With PBEsol+DMFT, we obtain for Ti3VC2P2 (P-3m1) (+1.2% uniaxial strain along [0001]) a coefficient of the T-linear term in the electronic heat capacity of 10.944 mJ/(mol K²).

Calculations on MnFeGe2 (P4/mmm) (P4/mmm order with 67% unlike pairs) with PBEsol+DMFT yield a coefficient of the T-linear term in the electronic heat capacity of 16.340 mJ/(mol K²).

With PBEsol+DMFT, we obtain for CoNi₄Al₅ (P3m1) a coefficient of the T-linear term in the electronic heat capacity of 23.49 mJ/(mol K²).

With PBEsol+DMFT, we obtain for La4CoTe2 (I4/mmm) a coefficient of the T-linear term in the electronic heat capacity of 12.166 mJ/(mol K²).

With PBEsol+DMFT, we obtain for AgCo₄ (I4/m) (at the lattice parameters of IrCo₄) a coefficient of the T-linear term in the electronic heat capacity of 75.00 mJ/(mol K²).

With PBEsol+DMFT, we obtain for the (001) surface of MoCo2 (Cmcm) (4.1 Å film) a coefficient of the T-linear term in the electronic heat capacity of 14.013 mJ/(mol K²).

With PBEsol+DMFT, we obtain for CrRu (Pm-3m) a coefficient of the T-linear term in the electronic heat capacity of 21.98 mJ/(mol K²).

Calculations on Ti₃O (R-3c) with PBEsol+DMFT yield a coefficient of the T-linear term in the electronic heat capacity of 5.516 mJ/(mol K²).

With PBEsol+DMFT, we obtain for SrNi₂As₂ (I4/mmm) ((100)-plane biaxial strain: +1.5%) a coefficient of the T-linear term in the electronic heat capacity of 7.210 mJ/(mol K²). When SrNi2As2 (I4/mmm) is measured, the Sommerfeld coefficient is 8.7 mJ/(mol K²) (from 0.7 to 3 K, from the heat capacity, on a single crystal).

With PBEsol+DMFT, we obtain for TiAg₈ (I4/mmm) a coefficient of the T-linear term in the electronic heat capacity of 33.327 mJ/(mol K²).

With PBEsol+DMFT, we obtain for TiNbS4 (C2/m) a coefficient of the T-linear term in the electronic heat capacity of 6.696 mJ/(mol K²).

With PBEsol+DMFT, we obtain for the (100) face of LaPdNiSb₂ (P4/nmm) (film 4.6 angstroms in thickness) a coefficient of the T-linear term in the electronic heat capacity of 5.705 mJ/(mol K²).